Laboratory data

## CuAlO2 (delafossite, R-3m, hexagonal axes, 12 atoms per cell)
Experimental results
unit cell volume: 119.7 Å³

## CuGeO3 (orthorhombic, paramagnetic undimerized, Pmma, 10 atoms per cell, 295 K, Pbmm setting, X-ray and neutron powder diffraction)
Experimental results
unit cell volume: 119.4 Å³

## Ti2CS (Ti4C2S2 type, P63/mmc, 8 atoms per cell, 298 K)
Experimental results
unit cell volume: 99.97 Å³

## Rb2SbCl3F2 (P-1, 24 atoms per cell, diffraction)
Experimental results
unit cell volume: 626.9 Å³